Calculated properties

Crystal	Space group	System	Functional	Remark	Result	expt.
LiBa3Ru2O9	Cmcm	-	r2SCAN meta-GGA	-	elastic shear modulus 44.7 GPa; tensile modulus 115 GPa; Poisson's ratio 0.29; ρ 6.19 g/cm^3; B 91.8 GPa; A^U 0.36	-
W2VC2Si	Cm	-	DFT (PBEsol)	-	ρ 11.51 g/cm^3; ⟨d_NN⟩ 2.174 Å; a-axis length 7.918 Å; b lattice parameter 2.893 Å; cell length c 5.970 Å; β (conventional cell) 96.48 °	-
ScPd2Ga2	P-3m1	-	HSE06 hybrid DFT	-	lowest optical phonon frequency at Γ (imaginary shown as negative) 101.2 cm⁻¹	-
cubic ZnSe(100) on cubic GaP(100), fit 2	-	-	r2SCAN+rVV10	-	valence band lineup (ZnSe measured from GaP) -0.04 eV	-
wurtzite BeO	P6_3mc	Li–vacancy complex (Li_Be–V_Be)	PBE0	Li_Be–v_Be can rearrange into a lower defect	binding energy (positive if bound) for (Li_Be-V_Be)⁰ from Li_Be¹⁻ + V_Be¹⁺ 0.76 eV; binding energy (positive if bound) for (Li_Be-V_Be)¹⁻ from Li_Be¹⁻ + V_Be⁰ 0.39 eV; binding energy (positive if bound) for (Li_Be-V_Be)²⁻ from Li_Be¹⁻ + V_Be¹⁻ -0.22 eV; binding energy (positive if bound) for (Li_Be-V_Be)³⁻ from Li_Be¹⁻ + V_Be²⁻ -1.18 eV	-
C22H42N4NiO6	P-1	-	r2SCAN+rVV10	-	m_e* along [110] 5.9 mₑ	-
Mn2Sc2S5	C2/m	-	r2SCAN+rVV10	-	calculated smallest valence-to-conduction band separation at the same k-point 0.93 eV	-
tetragonal double perovskite Sr2GaSbO6	-	-	r2SCAN+rVV10	-	calculated band gap 2.17 eV	band gap = 3.83 eV (B-site ordered tetragonal double perovskite, powder, 300 K, diffuse reflectance)
VRu3	P6_3/mmc	-	r2SCAN meta-GGA	-	V 3d orbital occupancy per atom 3.8; V 3d-band center vs. E_F (occupied states) -2.02 eV; Ru 4d orbital occupancy per atom 7.2; Ru 4d-band center vs. E_F (occupied states) -2.93 eV	-
C12H10Dy2O16	P-1	-	r2SCAN+rVV10	-	formation energy per atom -1.29 eV per atom	-
Tl3NpSb3S8	R-3m	-	r2SCAN+rVV10	-	energy above the convex hull 42 meV per atom; E_coh 3.66 eV per atom; ρ 6.01 g/cm^3; formation enthalpy with spin-orbit coupling -0.640 eV per atom	-
Ca3CdO4	Pmmm	-	r2SCAN+D3(BJ)-ATM	-	total (electronic + ionic) dielectric constant 14.4	-
CdZn4Se5	R3m	Se on the Cd site (Se_Cd), in the growth that favours it most	r2SCAN with HSE06 band edges	-	E_f(q = +2, E_F = E_VBM) 0.69 eV; E_f(q = +1, E_F = E_VBM) 0.86 eV; E_f(q = 0, E_F = E_VBM) 1.23 eV; E_f(q = -1, E_F = E_VBM) 2.89 eV; E_f(q = -2, E_F = E_VBM) 4.31 eV	-
Ba3ScAs3	P2_1/c	-	r2SCAN+rVV10 shifted to the HSE06 gap	-	calculated absorption threshold measured from the band-gap energy 0.03 eV; direct absorption edge (α = 10 μm⁻¹) 2.09 eV; direct optical absorption coefficient α at λ = 589 nm 11 per μm; theoretical maximum power conversion efficiency of a 0.5 μm thick solar cell from direct absorption 22.9 %	-
BiO(NO3)	Aem2	-	r2SCAN+rVV10 and r2SCAN	-	stiffness coefficient c11 44.3 GPa; stiffness coefficient c12 33.2 GPa; stiffness coefficient c13 22.7 GPa; stiffness coefficient c22 108 GPa; stiffness coefficient c23 23.3 GPa; stiffness coefficient c33 86.9 GPa	-
Hg2ZnTe3	Cc	-	HSE06 hybrid DFT	-	magnetization M 0.00 Bohr magnetons per atom	-